DFT results

formula, symmetry, system, theory, remark, result, experiment
SmFeC2, Amm2, -, DFT (r2SCAN), -, atomic volume 13 Å³ per atom, -
hexagonal Mo2GaC(0001)/hexagonal WS2(0001) interface, -, -, r²SCAN+rVV10 with HSE06 band edges, this method failed a lab check: a barrier's change between two metals on one substrate, ΦBn 0.401 eV; ΦBp 1.10 eV, -
L12 Pd3V, -, -, SevenNet-0 (machine-learned potential), not the ground state, Hill shear modulus 56.99 GPa; polycrystalline Young's modulus (Hill) 152.7 GPa; C11 202.6 GPa; C12 137.4 GPa; C44 82.83 GPa; Poisson's ratio (Hill) 0.340, Pd3V (I4/mmm): shear modulus = 75.5 GPa (ultrasonic sound velocities at 10 MHz)
Ga2PSb, I-42d, point defect P_i, r²SCAN with HSE06 band edges, -, 300 K emission peak width (FWHM) for capture of a CBM electron by the 0 charge state 0.28 eV, -
MgZnSe2, Pmn21, -, r²SCAN+rVV10, -, ρ_calc 4.25 g/cm^3; ΔE vs. competing phases 25 meV per atom; atomization energy per atom 3.35 eV/atom, -
Hg-1223 (Hg-1223), -, 600 K, DFT (r2SCAN), -, frequency ω at which the normalized cumulative κL of 100 nm grains reaches 50% 136 cm-1; frequency ω at which the normalized cumulative κL of 100 nm grains reaches 90% 460 cm-1, -
BMn2Tc, I-4, -, DFT (r2SCAN), -, ρ_calc 8.16 g/cm^3; ΔE vs. competing phases 55 meV per atom; atomization energy per atom 4.94 eV/atom; DOS at the Fermi level 0.57 per eV per atom, -
HgPb2S4Zn, P3m1, with the lattice vectors of Cd2HgZnS4, hybrid DFT (HSE06), -, frequency of the lowest Γ-point optical mode (negative values denote imaginary frequencies) -48.99 cm-1, -
AlSn3Zr5 (0001) surface, P63/mcm, a half layer of Zr2Al termination above Zr3Sn3, DFT (r2SCAN), -, tensile surface stress τ averaged over in-plane directions 1.5 N/m, -
RbH2PO3 (rubidium dihydrogen phosphite), P21/c, "point defect Ca_Rb, Wyck. 4e, frac. coords [0.05, 0.02, 0.23]", r²SCAN with HSE06 band edges, -, (1+/1−) thermodynamic transition level above the valence band edge 5.97 eV; (1+/1−) thermodynamic transition level below the conduction band edge 2.13 eV, -
Br6CsNpTl2, P21/c, -, r²SCAN+U, -, atomic volume 41 Å³ per atom, -
BLa2Ni6, R-3m, -, DFT (r2SCAN), -, calculated VBM–CBM gap 0.0 eV, -
RuO4 (ruthenium tetroxide), C2/c, (001)-plane biaxial strain: -1%, optB88-vdW, -, calculated direct band gap 2.366 eV, -
Ag2Ba3Pd, Pnma, -, DFT (r2SCAN), -, Ba 5p electron count per atom (filled states) 6.0; DOS-weighted average of E − EF over occupied Ba 5p states -14.34 eV; Pd 4d electron count per atom (filled states) 9.7; DOS-weighted average of E − EF over occupied Pd 4d states -2.58 eV; Ag 4d electron count per atom (filled states) 9.9; DOS-weighted average of E − EF over occupied Ag 4d states -4.87 eV, -
CuS8V4, F-43m, -, DFT (r2SCAN), -, second-order elastic constant C11 112 GPa; second-order elastic constant C12 61.1 GPa; second-order elastic constant C44 20.5 GPa, -
HfIrPtSc, F-43m, -, DFT (r2SCAN), -, reflectance at a wavelength of 450 nm 24 %; reflectance at a wavelength of 550 nm 38 %; reflectance at a wavelength of 633 nm 69 %; reflectance at a wavelength of 650 nm 70 %, -